Al3PSb2 in P3m1, #156
functional: PBEsol
volume: 26.2 Å³ per atom

Sb3AsO6 in P-1, #2
functional: r2SCAN
volume: 18.0 Å³ per atom

UCuAs2 in P4/nmm, #129
functional: r2SCAN
volume: 19.0 Å³ per atom

CaAl2ThO6 in R32, #155
functional: r2SCAN
volume: 10.4 Å³ per atom

bcc Ta, at a pressure of 12 GPa
functional: PBE
volume: 17.3 Å³ per atom
experiment: Ta (Im-3m) at ambient pressure: volume = 18.06 Å³/atom (diffraction)

Cs2Li4Te3 in I4/mmm
functional: r2SCAN
volume: 31.2 Å³ per atom

LiCo3Fe3SiGe3 in R3m, #160
functional: PBE
volume: 12.3 Å³ per atom

Ti2NbIn in P4/mmm, #123
functional: r2SCAN
volume: 18.3 Å³ per atom

NaRhSi2O6 in C2/c, #15
functional: r2SCAN+rVV10
volume: 10.6 Å³ per atom

CrB-type CaSi, at a pressure of 2 GPa
functional: PBEsol
volume: 22.3 Å³ per atom
experiment: CaSi (Cmcm) at ambient pressure: volume = 24.22 Å³/atom (diffraction)

Na2TiO3 in C2/m, #12
functional: r2SCAN
volume: 11.1 Å³ per atom

LaSn2Bi in P4/mmm
functional: r2SCAN
volume: 29.1 Å³ per atom

rocksalt KF
functional: PBEsol
volume: 18.6 Å³ per atom
experiment: volume = 19.11 Å³/atom (diffraction)

Ca4Ni3C5 in C2/m
functional: r2SCAN
volume: 15.5 Å³ per atom

Ho2O2Se in P-3m1, #164
functional: PBE
volume: 17.2 Å³ per atom
experiment: volume = 16.98 Å³/atom (diffraction)

B2 AuZn in Pm-3m, #221
functional: r2SCAN
volume: 15.6 Å³ per atom
experiment: volume = 16.23 Å³/atom (diffraction)

AlSb in F-43m, #216, uniaxial [110] strain of +3%
functional: MACE-MPA-0 (machine-learned potential)
volume: 30.3 Å³ per atom
experiment: unstrained AlSb (F-43m): volume = 28.86 Å³/atom (diffraction)

GaAl2NSb2 in Cm, #8
functional: PBEsol
volume: 21.0 Å³ per atom

wurtzite GaN, at a pressure of 12 GPa
functional: PET-MAD-S 1.6 (machine-learned potential)
volume: 10.7 Å³ per atom
experiment: GaN (P63mc) at ambient pressure: volume = 11.52 Å³/atom (diffraction)

MnPa2O6 in Immm
functional: r2SCAN+U
volume: 12.6 Å³ per atom

AlB3N4 in P-4m2, #115, -0.75% (100) biaxial strain
functional: PBE+D3(BJ)
volume: 6.8 Å³ per atom

hcp Cd, at a pressure of 1 GPa
functional: PBEsol
volume: 20.8 Å³ per atom
experiment: Cd (P63/mmc) at ambient pressure: volume = 21.59 Å³/atom (diffraction)

NaCoSnO4 in P21/c, #14
functional: r2SCAN
volume: 10.4 Å³ per atom

MgAg2Al in Fm-3m, #225
functional: LAK
volume: 17.8 Å³ per atom